Simulation summary

Crystal, Space group, Case, Functional, Remark, Result, experiment
Cs6BaF8, Fm-3m, -, r²SCAN, -, formation energy -3.09 eV atom⁻¹, -
orthorhombic Au₂O₇Se₂, Pba2, "Cl substitutional on O, Wyckoff site 2a, x = 0, y = 0, z = 0.69", r2SCAN+rVV10 with HSE06 band edges, -, (+1/0) level relative to the valence band maximum 1.90 eV; (+1/0) level's depth below the conduction band minimum 1.09 eV; (0/−1) level relative to the valence band maximum 2.41 eV; (0/−1) level's depth below the conduction band minimum 0.59 eV, -
L10 MnPd, P4/mmm, -, r²SCAN, -, ΔVZP/V_static 0.47 % of volume; V(300 K) 14.88 A^3/atom; density at 300 K 9.00 g/cm³; bulk modulus K0 in the static approximation 141 GPa; bulk modulus of elasticity at 0 K 138 GPa; bulk modulus of elasticity at 300 K 133 GPa, volume = 14.84 Å³/atom (diffraction)
orthorhombic ordered In₀.₄Ga₀.₆N, Imm2, "neutral Ga vacancy (site 2 of 2), relative to the pure elements, supercell of 30 atoms", r²SCAN, -, defect formation energy 7.56 eV, -
arsenopyrite-type FeSbS, -, -, r²SCAN, -, c-axis electron effective mass 2.1 m0; electron effective mass along b 4.4 m0; effective electron mass along a* 7.1 m0, -
perovskite FeEuO₃, -, -, r2SCAN+U, -, energy above the ground-state hull 0.0 meV atom⁻¹; theoretical density 7.31 g/cm³, "density = 7.333 g/cm³ (perovskite, from unit-cell volume)"
monoclinic NiCa₂AtO₆, P2₁/c, -, r2SCAN+U, -, plasma energy 0.32 eV; rms band velocity at the Fermi level 1.09 ×10⁵ m/s; resistivity–mean free path product (ρλ) 584 ×10⁻¹⁶ Ω m²; min. plasma freq. 0.27 eV; ħω_p (max) 0.38 eV; figure of merit ρλ along the optimal transport axis 441 ×10⁻¹⁶ Ω m², -
monoclinic C₆HCl₂N₃O₆, C2, -, HSE06+D3, -, "theoretical density 1.886 g/cm³; mean distance to the closest neighbouring atom 1.302 angstrom; lattice parameter a 10.12 angstrom; unit cell dimension b 8.001 angstrom; c 6.208 angstrom; ∠(a, c) of the conventional cell 98.79 deg", -
monoclinic MgTi₂O₁₀P₂, P2₁/c, Ti vacancy, r2SCAN with HSE06 band edges, -, unpaired electron count at charge -4 0.00, -
triclinic C₁₀H₁₈Cl₄CuN₄, P1̄, -, r2SCAN+rVV10 shifted to the HSE06 gap, -, calculated absorption onset relative to the band gap 0.02 eV; absorption threshold for vertical transitions at α = 10 μm⁻¹ 3.74 eV; coefficient of direct absorption for 589 nm light 0.00 per μm; ideal solar cell efficiency for a 0.5 μm thick absorber with direct absorption only 7.0 %, -
trigonal Sn₃Ca₉O₂(011̄2) surface, P3̄m1, "terminated by half a plane of Ca, with Ca₃Sn₃O₂ beneath, from the bulk band edges", HSE06, -, VBM depth below vacuum 2.14 eV, -
cubic AlFeIr₂, Fm3̄m, -, r²SCAN, -, rigidity modulus 96 GPa, -
melt-quenched amorphous 88.3TiO₂·11.7Al₂O₃, -, -, r2SCAN+rVV10, a learned potential made the glass, specific heat capacity in the harmonic approximation at 500 K 0.849 kJ/(kg K); specific heat capacity in the harmonic approximation at 600 K 0.884 kJ/(kg K), -
KAc2NbO6, C2/m, -, r²SCAN, -, modulus of the niobium nuclear quadrupole coupling e²Qq/h 72.0 MHz; highest zero-field quadrupole resonance frequency of the Nb nuclei 12.0 MHz, -
cubic AgPdMgSc, F4̄3m, -, r²SCAN, -, B0 96 GPa, -
monoclinic NdSr₂SbO₆, P2₁/c, evaluated at temperature T = 600 K, r²SCAN, -, median mean free path of heat carriers 9.7 nm; median group speed of heat-conducting phonon modes 2.9 km/s; median phonon scattering time for heat-carrying modes 3.2 ps, -